{"formula": "half-Heusler YPdBi", "xc": "DFT (PBEsol)", "G_Hill [GPa]": 41.74, "aggregate Young's modulus Y (VRH) [GPa]": 108.1, "single-crystal elastic constant C11 [GPa]": 141.6, "single-crystal elastic constant C12 [GPa]": 61.27, "single-crystal elastic constant C44 [GPa]": 42.83, "VRH Poisson's ratio": 0.295}
{"formula": "L12 Pt3Zn", "sg": "#221", "xc": "DFT (r2SCAN)", "magnetic moment [μB per atom]": 0.00}
{"formula": "Li9Zn2P2F7", "sg": "#44", "xc": "DFT (r2SCAN)", "magnetic moment [μB per atom]": 0.00}
{"formula": "NaAgO", "sg": "#47", "case": "(1+1) SL", "xc": "DFT (r2SCAN)", "cell volume per atom [Å³/atom]": 15.3, "expt.": "NaAgO (I-4m2): volume = 17.37 Å³/atom (diffraction)"}
{"formula": "CaC2-type BaO2", "case": "strained +4.5% in shear between [110] and [001]", "xc": "DFT (PBEsol)", "computed band gap [eV]": 2.10}
{"formula": "monoclinic CuMnO2", "xc": "r²SCAN+U+rVV10", "magnetic moment [μB per atom]": 0.00}
{"formula": "Ga4P5H3", "sg": "#1", "xc": "DFT (r2SCAN)", "cell volume per atom [Å³/atom]": 17.6}
{"formula": "AgAuBr4", "sg": "#15", "xc": "hybrid DFT (HSE06)", "computed minimum direct band gap [eV]": 1.53}
{"formula": "NbCuRhAl", "sg": "#99", "xc": "PET-OMat-S (machine-learned potential)", "formation energy from the elements [eV per atom]": -0.44}
{"formula": "TaOCl2", "sg": "#12", "xc": "DFT (r2SCAN)", "remark": "without LO-TO splitting", "highest Γ-point phonon frequency [cm⁻¹]": 444}
{"formula": "AlB2-type HfB2", "xc": "DFT (r2SCAN)", "crystallographic density Dx [g/cm3]": 11.20, "energy relative to competing phases [meV/atom]": -273, "energy of cohesion [eV per atom]": 7.34, "electronic DOS g(EF) [per eV per atom]": 0.09, "expt.": "density = 11.19 g/cm³, cohesive energy = 7.24 eV per atom (hexagonal, atomization energy from thermochemical data at 298 K)"}
{"formula": "Pd8Zn", "sg": "#139", "xc": "DFT (r2SCAN)", "crystallographic density Dx [g/cm3]": 11.49, "energy relative to competing phases [meV/atom]": -6, "energy of cohesion [eV per atom]": 3.97, "electronic DOS g(EF) [per eV per atom]": 1.39}
{"formula": "CoCl", "sg": "P63/mmc", "case": "double counting: following, kelvin: 600", "xc": "PBEsol+DMFT at 600 K", "magnetic-ion contribution to the states at the poorer edge of the DMFT gap (0 if there is no gap or a wide band sets it) [%]": 0.0}
{"formula": "ScCrN2", "sg": "#166", "xc": "DFT (r2SCAN)", "maximum on-site magnetic moment [Bohr magnetons]": 2.31, "magnetization [T]": 0.00, "lowest energy among non-FM spin configurations, referenced to FM [meV per magnetic atom]": -137}
{"formula": "LiBC", "sg": "#194", "xc": "DFT (r2SCAN)", "crystallographic density Dx [g/cm3]": 2.17, "energy relative to competing phases [meV/atom]": -87, "energy of cohesion [eV per atom]": 5.58}
{"formula": "BN", "sg": "#216", "case": "at 4 GPa", "xc": "DFT (PBEsol)", "bulk elastic modulus [GPa]": 400, "expt.": "BN (cubic, F-43m) at ambient pressure: bulk modulus = 369 GPa"}
{"formula": "cubic CaZrF6", "sg": "#225", "xc": "r²SCAN, of the electrons alone", "refractive index n": 1.378, "linear birefringence": 0.000}
{"formula": "Na2H4NiSe2O10", "sg": "#2", "case": "ε_biax = +2% in the (100) plane", "xc": "r²SCAN0", "magnetic moment [μB per atom]": 0.11}
{"formula": "Ga3PN2", "sg": "#2", "xc": "DFT (r2SCAN)", "highest Γ-point phonon frequency of the simulation cell [cm⁻¹]": 737.4, "mixing enthalpy with respect to R-3m GaP and R-3m GaN [meV/atom]": 4.162}
{"formula": "TaWSi4", "sg": "#123", "xc": "DFT (PBEsol)", "phonon-limited in-plane resistivity ρab at 300 K [uOhm cm]": 11.19, "phonon-induced electrical resistivity in the c direction at 300 K [uOhm cm]": 39.72, "EPC constant λ": 0.183, "mean free path le of conduction electrons at 300 K [nm]": 15.78}
{"formula": "Mg2CdZnO4", "sg": "#156", "case": "(11-20) slab, 8.4 Å thick layer", "xc": "DFT (PBE)", "surface energy [J/m^2]": 0.92}
{"formula": "Sn3TaS8", "sg": "#164", "xc": "DFT (PBEsol)", "cell volume per atom [Å³/atom]": 22.9}
{"formula": "Rb2YF5", "sg": "#63", "xc": "TASK", "excess of the minimum direct energy gap over Eg (DFT, TASK functional) [eV]": 0.05}
{"formula": "NbWS2Se2", "case": "atomically thin sheet, in-plane strain: -0.75%, biaxial", "xc": "PET-OMat-S (machine-learned potential)", "strain energy [meV/atom]": 1.326, "average in-plane stress (tensile positive) [N/m]": -0.899}
{"formula": "Ca2P2Se6", "sg": "#14", "xc": "an independent-particle absorption spectrum (r²SCAN+rVV10, shifted to HSE06's gap)", "electronic contribution to the relative permittivity at the independent-particle level": 6.50, "static birefringence Δn (IPA)": 0.083, "long-wavelength refractive index (IPA)": 2.55, "Abbe number (νd)": 11.5, "spread in the absorption edge across light polarizations [eV]": 0.13, "computed absorption onset relative to the band gap [eV]": 0.16}
{"formula": "MgAu2Ga", "sg": "#194", "xc": "r²SCAN, from the Fermi surface", "mean free-carrier plasma frequency ωpl [eV]": 6.44}
{"formula": "Sc2Hf2O7", "sg": "#38", "xc": "DFT (r2SCAN)", "formation energy from the elements [eV per atom]": -3.73}
{"formula": "PbPtS", "sg": "#198", "xc": "DFT (PBE)", "magnetic moment [μB per atom]": 0.00}
{"formula": "LiBe2F5", "sg": "#5", "xc": "r²SCAN+rVV10", "crystallographic density Dx [g/cm3]": 2.23, "energy of cohesion [eV per atom]": 5.10}
{"formula": "LiAs2PO7", "sg": "P21", "xc": "DFT (r2SCAN)", "formation energy from the elements [eV per atom]": -1.76}
{"formula": "YGe3", "sg": "#63", "xc": "isotropic Eliashberg theory in PBEsol", "isotropic Eliashberg Tc [K]": 1.7}
{"formula": "TiRuP2", "sg": "P21/m", "xc": "r²SCAN+rVV10", "formation energy from the elements [eV per atom]": -0.89}